Calculated properties

In4Sb3P in P-43m was studied in SCAN, where its atomic volume equals 32.2 Å³/atom.
CaMg2Pd in Cmcm was studied in r²SCAN, where its atomic volume equals 23.1 Å³/atom.
Within GGA-PBEsol, stannous chlorofluoride (SnClF) in P4/nmm is found to have an atomic volume of 19.0 Å³/atom. In the lab, SnClF (Pnma) shows a volume of 22.59 Å³/atom (diffraction).
Li2GeS3 in C2/m was studied in r²SCAN, where its modulus of elasticity in shear equals 15.1 GPa and its Young's modulus equals 39.7 GPa.
Within DFT-LDA, LaIr2 in Fd-3m (remark: doubtful) is found to have a DOS within ~0.2 eV of E_F of 0.524 states/eV per atom.
SnO containing 10^19.15 Li atoms/cm³, grown at 680 °C and anion richness 1 (0 = anion-poor, 1 = anion-rich) was studied in VASP (PBEsol), where its log10 of the free hole concentration p in cm⁻³ equals 19.43, its acceptor ionization energy equals 0.0606 eV and its supersaturation of the dopant equals -0.175 eV.
Within r²SCAN+rVV10, SnSiTe in P4/nmm (biaxially strained by +1.6% in the (001) plane) is found to have a theoretical VBM–CBM gap of 0.00 eV.
Tl2SnS2 in Fddd was studied in r²SCAN, where its magnetic moment equals 0.00 μ_B/atom.
Within GW (G0W0@PBE), SrAl2HfO6 in Imm2 is found to have a theoretical min. direct gap of 5.992 eV.
Li5Mn2NbO8 in I4/m was studied in r²SCAN, where its maximum magnetic moment on an individual atom equals 3.23 Bohr magnetons, its magnetisation μ_0M equals 0.00 T and its min(E_non-FM) − E_FM equals -49 meV per magnetic atom.
rutile SnO2 in P42/mnm (+1% uniaxial strain along [001]) was studied in GGA-PBEsol, where its average transverse strain equals -0.364 %.
Within GGA-PBE, the (11-20) surface of GaAl2PAs2 in P3m1 (7.9 Å film) is found to have a surface ionisation energy of 5.26 eV.
hexagonal titanium diboride (biaxially strained by -3% in the (0001) plane) was studied in WC, where its atomic volume equals 8.1 Å³/atom. Measurements on unstrained TiB2 (P6/mmm) find a volume of 8.55 Å³/atom (diffraction).
Na4H3(OH) in R3m was studied in rev-vdW-DF2, where its magnetic moment equals 0.00 μ_B/atom.
An ultrathin sheet of Hf3S5Te in R3 (1-layer slab) was studied in DFT-LDA, where its surface ionisation energy equals 5.95 eV.
Within r²SCAN, Sc2Ni3 in Immm is found to have a magnetic moment of 0.00 μ_B/atom.
Within HSE, NaCl-type rubidium iodide is found to have a theoretical VBM–CBM gap of 4.84 eV. As measured, it has a band gap of 6.1 eV (rocksalt).
Within PBE+D3(BJ), an ultrathin sheet of 2H-stannic sulfide (1-layer slab) is found to have an energy of cleavage of 0.32 J/m2.
lead monosulfide (PbS) in Cmcm was studied in r²SCAN, where its ion-clamped dielectric constant (r²SCAN) equals 12.10. As measured, PbS (cubic, Fm-3m) has an electronic permittivity of 17.
Within GGA-PBE, Ti3Re3BeSi2 in P-62m is found to have a crystallographic density D_x of 10.17 g/cc, a cohesive energy of 6.41 eV/atom and a density of states at the Fermi energy of 0.58 per eV per atom.
KPt5(CN)11 in C2 was studied in r²SCAN, where its magnetic moment equals 0.00 μ_B/atom.
Cr3Pt in Cmcm was studied in r²SCAN, where its magnetic moment equals 0.89 μ_B/atom.
Within HSE, scandium(III) selenite (Sc2(SeO3)3) in P6_3/m is found to have a theoretical E_g (direct) of 5.80 eV, a crystallographic density D_x of 3.37 g/cc and a signed distance to the hull of all other phases (positive above) of -52 meV atom⁻¹.
TeO3 in Imma was studied in r²SCAN, where its crystallographic density D_x equals 5.99 g/cc, its signed distance to the hull of all other phases (positive above) equals 51 meV atom⁻¹ and its cohesive energy equals 3.58 eV/atom. Measurements on TeO3 (R-3c) find a density of 5.07 g/cm³.